Simulation summary

Formula & Symmetry & Method & Result & measured \\
\hline
SrTaO₃ & Pnma & r2SCAN & energy above the convex hull 72 meV per atom; atomization energy per atom 6.78 eV atom⁻¹; DOS at EF 0.24 per eV per atom; bare Sommerfeld coefficient 2.80 mJ/(mol K²); mass per unit volume 8.06 g/cm^3; heat of formation with spin-orbit effects included -3.123 eV atom⁻¹ & - \\
Mg4CuAu3 & R-3m & r2SCAN & energy above the convex hull 22 meV per atom; atomization energy per atom 3.11 eV atom⁻¹; DOS at EF 0.28 per eV per atom; bare Sommerfeld coefficient 5.20 mJ/(mol K²); mass per unit volume 9.20 g/cm^3; heat of formation with spin-orbit effects included -0.489 eV atom⁻¹ & - \\
CoInGa₂ & Cmcm & r2SCAN & energy above the convex hull 97 meV per atom; atomization energy per atom 3.26 eV atom⁻¹; DOS at EF 0.37 per eV per atom; bare Sommerfeld coefficient 3.44 mJ/(mol K²); mass per unit volume 8.14 g/cm^3 & - \\
Ba₃SrNi & Cc & r2SCAN+rVV10 & energy above the convex hull 53 meV per atom; atomization energy per atom 2.67 eV atom⁻¹; DOS at EF 0.66 per eV per atom; bare Sommerfeld coefficient 7.80 mJ/(mol K²); mass per unit volume 3.75 g/cm^3 & - \\
Mg₂CuIn₂ & Ibam & r2SCAN & energy above the convex hull 83 meV per atom; atomization energy per atom 2.47 eV atom⁻¹; DOS at EF 0.39 per eV per atom; bare Sommerfeld coefficient 4.65 mJ/(mol K²); mass per unit volume 5.39 g/cm^3 & - \\
MgZr2Rh & P4mm & r2SCAN & energy above the convex hull 26 meV per atom; atomization energy per atom 5.05 eV atom⁻¹; DOS at EF 0.40 per eV per atom; bare Sommerfeld coefficient 3.76 mJ/(mol K²); mass per unit volume 6.54 g/cm^3 & - \\
Ir₂InGa₂ & I4/mmm & r2SCAN & energy above the convex hull 94 meV per atom; atomization energy per atom 4.81 eV atom⁻¹; DOS at EF 0.21 per eV per atom; bare Sommerfeld coefficient 2.45 mJ/(mol K²); mass per unit volume 12.78 g/cm^3; heat of formation with spin-orbit effects included -0.324 eV atom⁻¹ & - \\
Hf₄PdC₂ & Cmcm & r2SCAN & energy above the convex hull 38 meV per atom; atomization energy per atom 7.22 eV atom⁻¹; DOS at EF 0.42 per eV per atom; bare Sommerfeld coefficient 6.93 mJ/(mol K²); mass per unit volume 12.71 g/cm^3; heat of formation with spin-orbit effects included -0.829 eV atom⁻¹ & - \\
CaNiRhSi₂ & I4̄m2 & r2SCAN & energy above the convex hull 34 meV per atom; atomization energy per atom 5.12 eV atom⁻¹; DOS at EF 0.55 per eV per atom; bare Sommerfeld coefficient 6.55 mJ/(mol K²); mass per unit volume 5.40 g/cm^3 & - \\
LaIr2Si2 & I4/mmm & r2SCAN & energy above the convex hull 0.0 meV per atom; atomization energy per atom 6.63 eV atom⁻¹; DOS at EF 0.31 per eV per atom; bare Sommerfeld coefficient 3.60 mJ/(mol K²); mass per unit volume 10.9 g/cm^3; heat of formation with spin-orbit effects included -1.110 eV atom⁻¹ & LaIr2Si2 (P4/nmm): Sommerfeld coefficient = 8.1 mJ/(mol K²) (from the heat capacity, on a polycrystal) \\
Sc₃AsP₂ & Pnma & r2SCAN & energy above the convex hull 7 meV per atom; atomization energy per atom 5.27 eV atom⁻¹; DOS at EF 0.11 per eV per atom; bare Sommerfeld coefficient 1.62 mJ/(mol K²); mass per unit volume 3.88 g/cm^3 & - \\
La₃RuAl₃Sn₂ & P6̄2m & r2SCAN & energy above the convex hull 113 meV per atom; atomization energy per atom 4.63 eV atom⁻¹; DOS at EF 0.44 per eV per atom; bare Sommerfeld coefficient 9.27 mJ/(mol K²); mass per unit volume 6.21 g/cm^3; heat of formation with spin-orbit effects included -0.700 eV atom⁻¹ & - \\